- trigonal Mg2Al2Te2Se3 (space group P-3m1): r2SCAN+rVV10 compression modulus 34 GPa
- trigonal BiMgRuO6 (space group P-31c): r2SCAN compression modulus 121 GPa
- tetragonal Ta4C3 (space group P4_122): r2SCAN compression modulus 272 GPa
- Sc5Zr5As6 (space group Amm2): r2SCAN compression modulus 114 GPa
- tetragonal MnPt12Sn3 (space group P4/mmm): r2SCAN compression modulus 222 GPa
- hexagonal La2Pd6As3 (space group P-62m): r2SCAN compression modulus 117 GPa
- chalcopyrite CdSiAs2: r2SCAN compression modulus 68 GPa
- monoclinic Pt5Ge2 (space group C2/c): r2SCAN compression modulus 193 GPa
- Cd5SeS4 (space group Cmc21): r2SCAN+rVV10 compression modulus 61 GPa
- tetragonal SrInAlTe4 (space group P4/nbm): PET-OMat-S (machine-learned potential) compression modulus 21 GPa
- monoclinic SrTi3O7 (space group Cm): r2SCAN compression modulus 153 GPa
- Au3ZnGa2 (space group Pmmn): r2SCAN compression modulus 101 GPa
- TlGa3Mo3O11 (space group P63mc): r2SCAN compression modulus 182 GPa
- Ba3Nb2S7 (space group I4/mmm): r2SCAN+rVV10 compression modulus 77 GPa
- spinel CoRh2O4: r2SCAN+U compression modulus 201 GPa
- monoclinic ScTiFeSi2 (space group C2/m): r2SCAN compression modulus 123 GPa
- Fe2CoAlC (space group P4/mmm): r2SCAN compression modulus 171 GPa
- chalcopyrite ZnGeP2 (space group I-42d), on the r2SCAN structure: AFQMC, under hydrostatic pressure (remark: in a supercell of 8 atoms, carried to the infinite crystal by the RPA) compression modulus 86 GPa; vs observed: bulk modulus 79 GPa (energy-dispersive x-ray diffraction in a diamond anvil cell)
- orthorhombic SrThBr6 (space group Pmma): r2SCAN+rVV10 compression modulus 29 GPa
- cubic Mn2CoAl (space group F-43m): r2SCAN compression modulus 105 GPa
- trigonal Y3Bi2As (space group P-3m1): r2SCAN+rVV10 compression modulus 67 GPa
- tetragonal GdCoGa5 (space group P4/mmm): r2SCAN compression modulus 94 GPa
- Ta16B15 (space group Cmm2): r2SCAN compression modulus 291 GPa
- hexagonal Sc5Pd9Si7 (space group P-6): r2SCAN compression modulus 150 GPa
- Bi2Pt2O7 (space group Fd-3m): r2SCAN compression modulus 199 GPa
- tetragonal MnPd3Pt4 (space group I4/mmm): r2SCAN compression modulus 212 GPa
- cubic TiFe2Si (space group Fm-3m), on the lattice of TiFe2Ge: r2SCAN compression modulus 203 GPa
- tetragonal BaScSn (space group P4/nmm): r2SCAN compression modulus 32 GPa
- W2NiPt3 (space group C2/m): r2SCAN compression modulus 287 GPa
- LaPd2Ga (space group Pnma): r2SCAN compression modulus 100 GPa
- TiTaO4 (space group P21/c): r2SCAN+U compression modulus 226 GPa
- monoclinic Mg3FeAl8Si10O36 (space group C2): r2SCAN+U compression modulus 133 GPa